Calculated properties

Compound & Symmetry & System & Method & Remark & Result & lab value \\
\hline
α-Al$_2$O$_3$ & - & (Cl$_{O}$ + Ca$_{Al}$) complex & PBE0 & - & binding energy (positive if they attract) (Ca_Al(+1) + Cl_O(+1) → Ca_Al–Cl_O(+2)) 0.54 eV; binding energy (positive if they attract) (Ca_Al(0) + Cl_O(+1) → Ca_Al–Cl_O(+1)) 0.87 eV; binding energy (positive if they attract) (Ca_Al(-1) + Cl_O(+1) → Ca_Al–Cl_O(0)) 1.02 eV & - \\
hexagonal YThAl$_6$ & P$\bar{6}$m2, no. 187 & - & DFT (r2SCAN) & - & states at the Fermi level per eV per atom of its element (Y 4d) 0.22; states at the Fermi level per eV per atom of its element (Th 6d) 0.21; states at the Fermi level per eV per atom of its element (Th 5f) 0.16; states at the Fermi level per eV per atom of its element (Al 3p) 0.099 & - \\
V2Sb(PO4)3 & C2/c & - & r2SCAN+U & - & distance to the next valence band of its spin 0.01 eV & - \\
hexagonal Ti$_2$PdPtGa$_2$ & P$\bar{6}$m2, no. 187 & - & DFT (r2SCAN) & - & log moment slope with log volume 3.14; hydrostatic bulk modulus 153 GPa & - \\
Ca2AcUO6 & R3 & - & hybrid DFT (HSE06) & - & sizes of the largest moments within atomic spheres (U) 0.89 μB & - \\
orthorhombic Ti$_2$NbN$_4$ & Cmmm, no. 65 & (2 0 1) surface plane & DFT-PBEsol & - & work function 4.1 eV & - \\
hexagonal EuZnGe & P6$_3$/mmc, no. 194 & 151Eu Mössbauer spectroscopy & DFT (r2SCAN) & - & isomer shift against EuF3 (Eu) -9.1 mm/s; quadrupole coupling (Eu) -0.48 mm/s; field gradient Vzz (Eu) -0.38 ×10²¹ V/m²; field gradient's asymmetry (Eu) 0.00 & - \\
tetragonal BaLaO$_2$Cl & P4mm, no. 99 & - & r2SCAN+rVV10 & - & quadrupole coupling size (La) 95.7 MHz; highest NQR line (La) 20.5 MHz; field gradient Vzz (O) 1.06 ×10²¹ V/m²; field gradient's asymmetry (O) 0.09; quadrupole coupling size (O) 0.653 MHz; highest NQR line (O) 0.196 MHz & - \\
Zr6Cr3CuIr2 & Cmmm & - & SevenNet-0 (machine-learned potential) & - & lowest optical phonon at the zone centre (negative if imaginary) 45.15 cm⁻¹ & - \\
rhombohedral Li$_2$CaP$_2$O$_7$ & R32, no. 155 & - & DFT (r2SCAN) & - & electrons per atom (filled shells, P 3p) 1.1; band centre from the valence band top (filled shells, P 3p) -4.85 eV; electrons per atom (filled shells, O 2p) 5.1; band centre from the valence band top (filled shells, O 2p) -2.42 eV & - \\
hexagonal PdGa$_5$ & P$\bar{6}$2m, no. 189 & - & DFT-PBEsol & without LO-TO splitting & highest zone-center phonon frequency 178 cm-1 & - \\
hexagonal RbZnSb & P$\bar{6}$m2, no. 187 & - & r2SCAN+rVV10 & - & volume 33 Å³/atom & - \\
LaCu4O4 & P4/mmm & no spin & r2SCAN+rVV10 & - & density 5.79 g/cm³; cohesive energy 4.99 eV/atom; states at Fermi level 0.352 per eV per atom & - \\
trigonal La$_7$Ti$_4$OsO$_{21}$ & P$\bar{3}$c1, no. 165 & - & r2SCAN+U & - & theoretical least direct gap 1.41 eV & - \\
tetragonal OsO$_4$ & I$\bar{4}$2m, no. 121 & at 8 GPa & SCAN+rVV10 & - & volume 12 Å³/atom & OsO4 (C2) at ambient pressure: volume = 16.43 Å³/atom (diffraction) \\
PdZrF6 & Fm-3m & - & DFT (r2SCAN) & - & formation energy -3.0 eV/atom & - \\
tetragonal Hf$_2$In$_5$ & P4/mbm, no. 127 & - & DFT (r2SCAN) & - & states at the Fermi level 0.46 per eV per atom & - \\
trigonal Sc$_3$AgGa$_2$ & P$\bar{3}$m1, no. 164 & - & DFT (r2SCAN) & - & unscreened plasma energy of free electrons 2.68 eV; least unscreened plasma energy over polarisations 2.47 eV; lowest plasmon 13.67 eV; sunlight absorbed by an opaque piece 48 %; daylight through a 10 nm film 26 %; width of hyperbolic range 0.00 eV & - \\
Mg2SeS & P-4m2 & - & DFT (r2SCAN) & - & density 2.71 g/cm³; energy above competing phases 26 meV/atom; cohesive energy 3.77 eV/atom & - \\
CsAu2F7 & C2/c & - & DFT (r2SCAN) & - & distance to the next valence band 0.00 eV & - \\
SrPd3Ga4 & P4/mmm & - & DFT (r2SCAN) & - & interband ε2 (3 eV) 5.7; interband ε2 (5 eV) 6.0 & - \\
triclinic PtSi$_3$As$_2$ & P1, no. 1 & - & DFT (r2SCAN) & - & elastic constant (C11) 178 GPa; elastic constant (C12) 70.8 GPa; elastic constant (C13) 89.9 GPa; elastic constant (C22) 243 GPa; elastic constant (C23) 55.8 GPa; elastic constant (C33) 202 GPa & - \\
orthorhombic C$_3$H$_{10}$Cd$_2$N$_2$Se$_2$ & Cmc2$_1$, no. 36 & - & r2SCAN+rVV10 & - & hole mass (along c) 1.6 m_e; hole mass (along b) 2.2 m_e; hole mass (along a) 24 m_e & - \\
C17H19NO2 & P21 & - & hybrid DFT (HSE06) & - & theoretical band gap 3.8 eV & - \\
cubic Sr$_4$GeAs$_4$ & P$\bar{4}$3n, no. 218 & - & r2SCAN+rVV10 & - & distance to the next valence band 0.00 eV & - \\
monoclinic BiP$_3$O$_9$ & P2$_1$/c, no. 14 & at 600 K & DFT (r2SCAN) & - & frequency below which heat is carried (50%) 45 cm-1 & - \\
tetragonal CuGaGeS$_4$ & I$\bar{4}$, no. 82 & - & r2SCAN shifted to the HSE06 gap & - & onset of direct absorption at 1 per μm 2.79 eV; theoretical onset above band gap 0.03 eV; onset of direct absorption at 10 per μm 3.14 eV; direct absorption at 589 nm 0.00 per μm; efficiency of an ideal solar cell 0.5 μm thick by direct absorption 7.1 % & - \\
Cd on AlSb(001) & - & - & DFT (r2SCAN) & - & interface energy 0.48 J/m² & - \\
tetragonal BeCdGe$_2$As$_4$ & I$\bar{4}$, no. 82 & - & r2SCAN + SOC & The undoped crystal's own electrons and holes change the coefficient by 10 μV/K or more up to 10¹⁸ per cm³ at 600 K and up to 10¹⁹ at 900 K, and the second set's often at heavier doping and lower temperature too. Those values hang on the gap, and on giving electrons and holes the same relaxation time. r2SCAN usually makes a gap too narrow. HSE06 gives these bands a gap of 0.91 eV & undoped Seebeck coefficient with scattering by density of states (300 K) 25 μV/K; undoped Seebeck coefficient with scattering by density of states (600 K) -218 μV/K; undoped Seebeck coefficient with scattering by density of states (900 K) -203 μV/K & - \\
tetragonal TiZn$_2$Ge & P4/mmm, no. 123 & - & DFT (r2SCAN) & metallic, and in good metals electrons carry most of the heat & electronic thermal conductivity by Wiedemann Franz at 300 K 74 W/(m K); bulk over shear modulus 1.68; longitudinal sound speed 5.45 km/s; transverse sound speed 3.14 km/s; mean sound speed 3.49 km/s; Debye temperature 424 K; minimum lattice thermal conductivity 1.1 W/(m K) & - \\
tetragonal CsSrBi & P4/nmm, no. 129 & at 3 GPa & DFT (LDA) & - & hole mass (harmonic mean over directions) 0.585 m_e & - \\
TaNb3V8 & P3m1 & - & DFT (r2SCAN) & - & colour CIELAB (L*) 84; colour CIELAB (a*) -2; colour CIELAB (b*) 3; colour CIELAB (C*) 4 & - \\